Q: What does r²SCAN give for hexagonal SrAu5 (P6/mmm, No. 191)?
A: The total magnetic moment per atom is 0.00 μ_B/atom.

Task: estimate the r2SCAN+rVV10 result for Li2GeSiO5 (Cm).
Answer: mean atomic volume 13.8 A^3/atom

Task: estimate the r²SCAN result for orthorhombic KFe2S3 (Cmcm, No. 63).
Answer: total magnetic moment per atom 0.00 μ_B/atom

Task: estimate the r2SCAN result for SnO containing 10^17 Na atoms/cm³, grown at 400 °C and anion richness 1 (0 = anion-poor, 1 = anion-rich) (remark: in holes, at the solubility limit).
Answer: log10 of the maximum achievable doping in cm⁻³ 19.58

Q: What does PBEsol give for antifluorite dilithium selenide (+0.5% biaxial strain in the (001) plane)?
A: The direction-averaged hole mass m_h (harmonic mean) is 0.561 mₑ, the VRH shear modulus G is 26.60 GPa, the Young's modulus (Voigt–Reuss–Hill average) is 63.37 GPa, the ΔE vs. the undeformed cell is 0.195 meV atom⁻¹ and the direction-averaged in-plane stress σ_ip (positive for tension) is 0.384 GPa.

Q: What does PBEsol give for Cd3Pb (Pm-3m)?
A: The VRH shear modulus G is 9.76 GPa, the Young's modulus (Voigt–Reuss–Hill average) is 27.58 GPa, the highest Γ-point phonon frequency of the simulation cell is 106.8 1/cm, the Hill-averaged Poisson ratio is 0.413, the polycrystalline longitudinal elastic wave velocity v_l is 2.630 km/s and the shear sound speed (polycrystalline) is 1.013 km/s.

Measurements on VFeSb (half-Heusler, F-43m) at ambient pressure find a thermal conductivity of 13 W/(m K) (298 K).
Task: estimate the PBEsol result for VFeSb (F-43m) (at 8 GPa).
Answer: softest optical mode frequency at q = 0 (negative if unstable) 242.6 1/cm, Tr(κ_L)/3 at room temperature 30.65 W/(m·K) and mean κ_lat of the monoisotopic crystal at room temperature 31.09 W/(m·K)

Task: estimate the r²SCAN result for AgSiBO4 (I-4).
Answer: volumetric mass density 4.47 g cm⁻³

Task: estimate the PBE result for a (10-10) slab of rhombohedral TiAlC2 (R-3m, No. 166) (5.3 Å film).
Answer: average nearest-neighbor distance 1.919 Å, geometric slab thickness excluding atomic radii 4.813 Å and shortest nearest-neighbor distance 1.408 Å

Task: estimate the LDA result for a (11-20) slab of hexagonal ZrTiGe2 (P-6m2, No. 187) (5.9 Å film) (remark: doubtful: it includes the strain energy of another functional's geometry).
Answer: surface energy 2.03 J/m2

In experiments on NaNbSe2 (P63/mmc), the volume is 20.10 Å³/atom (diffraction).
Task: estimate the PBEsol result for NaNbSe2 (P63/mmc) (compare: elements).
Answer: volume calculated with the PBEsol functional 19.94 A^3/atom and E_form at the PBEsol level -1.056 eV atom⁻¹

Q: What does r²SCAN give for tetragonal zinc orthosilicate (I-42d, No. 122)?
A: The maximum eigenvalue of the hole effective-mass tensor is 8.96 mₑ, the VB1–VB2 splitting at the VBM is 0.15 eV, the minimum interband spacing to the next-higher band over near-edge electron states is 3.79 eV and the smallest separation ΔE_min to the next band for near-edge hole states is 0.03 eV.